Simulation summary

r²SCAN gives RuS₆Ta₃ [P6₃22, hexagonal] an energy of formation of -1.14 eV per atom.

r²SCAN gives UCN [C2/m] a density of 11.14 g/cm³, an energy above competing phases of 85 meV/atom, a cohesive energy of 6.88 eV/atom and a states at Fermi level of 0.70 per eV per atom.

r²SCAN gives BaCu5As3 [Cmcm] a net moment of 0.00 μB per atom.

r²SCAN predicts that ScIrPt2 [P4/mmm] (remark: metallic, and in good metals electrons carry most of the heat) has a bulk over shear modulus of 1.85, a longitudinal sound speed of 4.90 km/s, a transverse sound speed of 2.75 km/s, a mean sound speed of 3.06 km/s, a Debye temperature of 365 K and a minimum lattice thermal conductivity of 0.93 W/(m K).

r²SCAN+rVV10+SOC gives CoNi₂RuSi₈ [R3̄m, rhombohedral] (at 3 GPa) a density of states within about 0.4 eV of the Fermi level of 0.240 states/eV per atom.

r²SCAN predicts that BaPt5Si12 [C2/m] has a plasma frequency of 2.22 eV, a rms Fermi velocity of 4.13 ×10⁵ m/s, a resistivity times mean free path of 47.4 ×10⁻¹⁶ Ω m², a lowest plasma frequency of 0.89 eV, a highest plasma frequency of 2.83 eV and a resistivity times mean free path along best axis of 31.2 ×10⁻¹⁶ Ω m².

r²SCAN gives the Cu_Rb–Rb_Cu double antisite in CuORb [I4/mmm, tetragonal] (charge: 0) (remark: ends as another defect, in which an exchanged atom lies far from the site that it was given) an energy to exchange two nearby atoms of 2.37 eV.

r²SCAN+rVV10 gives a (001) slab of As₃Sr [C2/m, monoclinic] (outermost layer Sr, subsurface As) a tensile surface stress averaged over directions of -0.2 N/m.

r²SCAN predicts that a (010) slab of Mg₅Si₂Sr [Immm, orthorhombic] has a work function of 2.96 eV.

r²SCAN+rVV10 predicts that Au₂BaS₂ [I4₁/amd, tetragonal] has a mean linear thermal expansion at 300 K of 9.2 ppm/K, a mean linear thermal expansion from 300 to 1000 K of 9.6 ppm/K, a fully quasi harmonic thermal expansion at 300 K of 9.9 ppm/K, a mean Gruneisen parameter at 300 K of 0.75, a thermal pressure at 300 K of 1.1 MPa/K and a zero point swelling of 0.31 % of volume.

r²SCAN+U predicts that NiO₄Te [P2₁/c, monoclinic] has an energy above hull of 0.0 meV/atom, a density of 6.29 g/cm³ and a formation energy with spin-orbit coupling of -1.208 eV/atom.

r²SCAN gives a defect pair of N at the O position and C at the O position (N_O–C_O) in low quartz (O₂Si) a metastable transition level above valence band (+2/+1) of -0.41 eV.

r²SCAN+rVV10 gives C8H8N4O2 [P-1] a volume of 8.7 Å³ per atom. Experimentally, it has a volume of 9.27 Å³/atom (295 K, diffraction).

r²SCAN+rVV10 gives BiSnY₂ [Cmcm, orthorhombic] a unscreened plasma energy of free electrons of 2.54 eV, a least unscreened plasma energy over polarisations of 1.90 eV, a lowest plasmon of 14.25 eV, a sunlight absorbed by an opaque piece of 55 %, a daylight through a 10 nm film of 29 % and a width of hyperbolic range of 0.00 eV.

r²SCAN with HSE06 band edges gives Zr at the Nd position (Zr_Nd) in FNdS [P4/nmm, tetragonal] (remark: further charges may be stable; 4f levels left out) a transition level above valence band (+1/0) of 2.07 eV and a transition level below conduction band (+1/0) of 0.08 eV.

r²SCAN gives Ag2RhIn [P4/mmm] a mean interband ε2 from 800 to 2500 nm of 35.